DFT results

* Ba2IrH5 (barium iridium hydride) [I4mm]: GGA-PBEsol calculated band gap 0.38 eV
* As1 S2 Sb2 [C2/m], neutral As vacancy, As-rich: r2SCAN+rVV10 unrelaxed formation energy 2.35 eV
* α-BiB3O6 [C2]: PET-OMAD-S (machine-learned potential) bulk modulus 51 GPa; vs measured: bulk modulus 38 GPa (high-pressure powder XRD)
* ordered Mg0.25Hg0.75S [P-43m], S vacancy, in the growth that favours it most: r2SCAN+rVV10 with HSE06 band edges formation energy with Fermi level in mid gap 0.91 eV
* Hf2CuGe4 [Cmcm], (001) surface, ending in Hf2CuGe4 over Hf2CuGe4: r²SCAN work function 4.36 eV
* Cs2TlP [Imm2]: r2SCAN+rVV10 field gradient Vzz (P) 1.62 ×10²¹ V/m², field gradient's asymmetry (P) 0.37
* In2MoO6 [P42/mnm], holes: r2SCAN+SOC (remark: The undoped crystal's own electrons and holes change the coefficient by 10 μV/K or more up to 10¹⁸ per cm³ at 900 K, and the second set's often at heavier doping and lower temperature too. Those values hang on the gap, and on giving electrons and holes the same relaxation time. r2SCAN usually makes a gap too narrow. HSE06 gives these bands a gap of 2.32 eV) highest power factor over relaxation time (300 K) 5.2 ×10¹⁰ W/(m K² s), highest power factor over relaxation time (600 K) 14 ×10¹⁰ W/(m K² s), highest power factor over relaxation time (900 K) 22 ×10¹⁰ W/(m K² s)
* As1 Ga1 Si1 Te1, freestanding sheet, two layers, parallel, Te over Si: PBEsol+D3(BJ) binding energy of the two layers 0.574 J/m²
* Ca3Ir2Ge4 (calcium iridium germanide) [C2/m]: r²SCAN shear modulus 42.8 GPa, Young's modulus 108 GPa, Poisson ratio 0.27, density 7.10 g/cm³, hydrostatic bulk modulus 75.9 GPa, universal anisotropy index 0.79
* CdBeSe2 (cadmium beryllium selenide) [Pna21], at 600 K: r²SCAN median free path (heat carriers) 110 nm, median speed (heat carriers) 2.1 km/s, median lifetime (heat carriers) 38 ps
* Ta-Os-Fe-Zn compound TaOsFeZn [Imm2]: HSE magnetic moment 0.75 μB per atom
* Co1 Mg1 O12 P4 [C2/c]: r2SCAN+U gap slope with pressure -20.9 meV/GPa, calculated gap slope with log volume 1.40 eV, calculated least direct gap slope with log volume 1.40 eV, log moment slope with log volume 0.00, hydrostatic bulk modulus 67.0 GPa